Simulation summary

| Compound | Symmetry | Functional | Remark | Result | observed |
|---|---|---|---|---|---|
| YMnB | P4/nmm | r2SCAN+rVV10 | the magnetic order is undecided | largest atom-resolved magnetic moment 2.09 μB; magnetic polarization J 0.48 T; unsigned degree of spin polarisation at EF 10 %; energy of the lowest non-ferromagnetic order relative to the ferromagnetic state 4 meV per magnetic atom | - |
| MnAs₂O₇ | P2₁ | r2SCAN+U | the magnetic order is undecided | largest atom-resolved magnetic moment 2.60 μB; magnetic polarization J 0.00 T; energy of the lowest non-ferromagnetic order relative to the ferromagnetic state -3 meV per magnetic atom | - |
| Fe₄Co₃Si | Im3̄m | r2SCAN meta-GGA | - | largest atom-resolved magnetic moment 2.76 μB; magnetic polarization J 2.08 T; unsigned degree of spin polarisation at EF 57 %; energy of the lowest non-ferromagnetic order relative to the ferromagnetic state 137 meV per magnetic atom | - |
| V5Fe2B12 | Immm | DFT (PBE) | - | largest atom-resolved magnetic moment 0.95 μB; magnetic polarization J 0.15 T; unsigned degree of spin polarisation at EF 21 %; energy of the lowest non-ferromagnetic order relative to the ferromagnetic state 1 meV per magnetic atom | - |
| Na4MgNi3O8 | R-3m | r2SCAN meta-GGA | the magnetic order is undecided | largest atom-resolved magnetic moment 0.64 μB; magnetic polarization J 0.15 T; unsigned degree of spin polarisation at EF 100 %; energy of the lowest non-ferromagnetic order relative to the ferromagnetic state 2 meV per magnetic atom | - |
| MoGeSb | Pmmn | r2SCAN meta-GGA | - | largest atom-resolved magnetic moment 0.55 μB; magnetic polarization J 0.00 T; unsigned degree of spin polarisation at EF 0.0 %; energy of the lowest non-ferromagnetic order relative to the ferromagnetic state -14 meV per magnetic atom | - |
| Ni(NH₃)₂Br₂ | Imm2 | r2SCAN+rVV10 | - | largest atom-resolved magnetic moment 1.49 μB; magnetic polarization J 0.00 T; energy of the lowest non-ferromagnetic order relative to the ferromagnetic state -102.3 meV per magnetic atom | - |
| BaHoCo₂O₅ | P4/mmm | r2SCAN meta-GGA | 4f moments left out | largest atom-resolved magnetic moment 2.33 μB; magnetic polarization J 0.00 T; unsigned degree of spin polarisation at EF 0.0 %; energy of the lowest non-ferromagnetic order relative to the ferromagnetic state -93 meV per magnetic atom | - |
| Ce₆CoBi₂ | P2₁/c | r2SCAN meta-GGA | - | largest atom-resolved magnetic moment 1.28 μB; magnetic polarization J 0.42 T; unsigned degree of spin polarisation at EF 21 %; energy of the lowest non-ferromagnetic order relative to the ferromagnetic state 5 meV per magnetic atom | - |
| LiVCl₃ | P6₃22 | r2SCAN+U+rVV10 | - | largest atom-resolved magnetic moment 2.43 μB; magnetic polarization J 0.00 T; energy of the lowest non-ferromagnetic order relative to the ferromagnetic state -134 meV per magnetic atom | - |
| Ti₃Fe₅Co₄Al₄ | P4̄3m | r2SCAN meta-GGA | - | largest atom-resolved magnetic moment 2.97 μB; magnetic polarization J 0.25 T; unsigned degree of spin polarisation at EF 70 %; energy of the lowest non-ferromagnetic order relative to the ferromagnetic state 20 meV per magnetic atom | - |
| MgFe₄MoO₈ | P1̄ | r2SCAN+U | - | largest atom-resolved magnetic moment 3.74 μB; magnetic polarization J 0.00 T; energy of the lowest non-ferromagnetic order relative to the ferromagnetic state -158.5 meV per magnetic atom | - |
| NpCo₂Ge₂ | I4/mmm | r2SCAN meta-GGA | - | largest atom-resolved magnetic moment 3.63 μB; magnetic polarization J 0.00 T; unsigned degree of spin polarisation at EF 0.0 %; energy of the lowest non-ferromagnetic order relative to the ferromagnetic state -87 meV per magnetic atom | - |
| Sr₂Co₂NiSi₅ | P4mm | r2SCAN meta-GGA | the magnetic order is undecided | largest atom-resolved magnetic moment 0.75 μB; magnetic polarization J 0.00 T; unsigned degree of spin polarisation at EF 0.0 %; energy of the lowest non-ferromagnetic order relative to the ferromagnetic state -2 meV per magnetic atom | - |
| Ni₂F₅ | P1̄ | r2SCAN+U | - | largest atom-resolved magnetic moment 1.73 μB; magnetic polarization J 0.12 T; energy of the lowest non-ferromagnetic order relative to the ferromagnetic state -9 meV per magnetic atom | - |
| CeTl₃ | Pm3̄m | r2SCAN meta-GGA | - | largest atom-resolved magnetic moment 1.05 μB; magnetic polarization J 0.12 T; unsigned degree of spin polarisation at EF 14 % | - |
| MnNbBr₆ | R3̄ | r2SCAN+U+rVV10 | the magnetic order is undecided | largest atom-resolved magnetic moment 4.51 μB; magnetic polarization J 0.00 T | - |
| Li₃MnSb₂ | P4̄m2 | r2SCAN meta-GGA | - | largest atom-resolved magnetic moment 4.08 μB; magnetic polarization J 0.37 T; unsigned degree of spin polarisation at EF 100 %; energy of the lowest non-ferromagnetic order relative to the ferromagnetic state 39 meV per magnetic atom | - |
| KCr(SO₄)₂ | P3̄ | r2SCAN+U | the magnetic order is undecided | largest atom-resolved magnetic moment 2.44 μB; magnetic polarization J 0.22 T; energy of the lowest non-ferromagnetic order relative to the ferromagnetic state 0.0 meV per magnetic atom | saturation moment per atom 0.25 μB (powder, 1.8 K, magnetisation against field) |
| NaTl₂CeI₆ | Fm3̄m | r2SCAN+U | the magnetic order is undecided | largest atom-resolved magnetic moment 1.02 μB; magnetic polarization J 0.03 T; energy of the lowest non-ferromagnetic order relative to the ferromagnetic state 0.0 meV per magnetic atom | - |
| UPt₃Ge | P4mm | r2SCAN meta-GGA | - | largest atom-resolved magnetic moment 2.25 μB; magnetic polarization J 0.00 T; unsigned degree of spin polarisation at EF 0.0 %; energy of the lowest non-ferromagnetic order relative to the ferromagnetic state -55 meV per magnetic atom | - |
| KMn2P2 | I4/mmm | HSE06 hybrid DFT | - | largest atom-resolved magnetic moment 3.99 μB; magnetic polarization J 0.00 T; energy of the lowest non-ferromagnetic order relative to the ferromagnetic state -156 meV per magnetic atom | - |
| Fe₂AsSe₃ | Pm | r2SCAN meta-GGA | - | largest atom-resolved magnetic moment 1.13 μB; magnetic polarization J 0.00 T; unsigned degree of spin polarisation at EF 0.0 %; energy of the lowest non-ferromagnetic order relative to the ferromagnetic state -6 meV per magnetic atom | - |
| Zr₅MnPb₃ | P6₃/mcm | r2SCAN meta-GGA | - | largest atom-resolved magnetic moment 1.94 μB; magnetic polarization J 0.00 T; unsigned degree of spin polarisation at EF 0.0 %; energy of the lowest non-ferromagnetic order relative to the ferromagnetic state -10 meV per magnetic atom | - |
| Gd₂CuO₄ | Cmce | r2SCAN meta-GGA | - | largest atom-resolved magnetic moment 6.84 μB; magnetic polarization J 0.00 T; energy of the lowest non-ferromagnetic order relative to the ferromagnetic state -35 meV per magnetic atom | - |
| Cu₂MnF₆ | P2₁/c | r2SCAN+U | the magnetic order is undecided | largest atom-resolved magnetic moment 4.09 μB; magnetic polarization J 0.33 T; energy of the lowest non-ferromagnetic order relative to the ferromagnetic state -59 meV per magnetic atom | - |
| RbMnF₅ | C2/c | r2SCAN+U | - | largest atom-resolved magnetic moment 2.44 μB; magnetic polarization J 0.00 T; energy of the lowest non-ferromagnetic order relative to the ferromagnetic state -1 meV per magnetic atom | - |
| TlMoF₆ | C2/m | r2SCAN+U | the magnetic order is undecided | largest atom-resolved magnetic moment 0.52 μB; magnetic polarization J 0.09 T; energy of the lowest non-ferromagnetic order relative to the ferromagnetic state 0.0 meV per magnetic atom | - |
| Gd2SnS5 | Pbam | r2SCAN meta-GGA | - | largest atom-resolved magnetic moment 6.98 μB; magnetic polarization J 0.00 T; energy of the lowest non-ferromagnetic order relative to the ferromagnetic state -5 meV per magnetic atom | - |
| CuFeCl₄ | I4̄ | r2SCAN+U | the magnetic order is undecided | largest atom-resolved magnetic moment 3.83 μB; magnetic polarization J 0.38 T; energy of the lowest non-ferromagnetic order relative to the ferromagnetic state 0.0 meV per magnetic atom | - |
| Cs₅Fe₂O₆ | C2/m | r2SCAN+rVV10 | - | largest atom-resolved magnetic moment 3.11 μB; magnetic polarization J 0.00 T; unsigned degree of spin polarisation at EF 0.0 %; energy of the lowest non-ferromagnetic order relative to the ferromagnetic state -95 meV per magnetic atom | - |
| Ba₂Fe₃O₆Te | I4/mmm | r2SCAN meta-GGA | - | largest atom-resolved magnetic moment 3.49 μB; magnetic polarization J 0.00 T; energy of the lowest non-ferromagnetic order relative to the ferromagnetic state -490 meV per magnetic atom | - |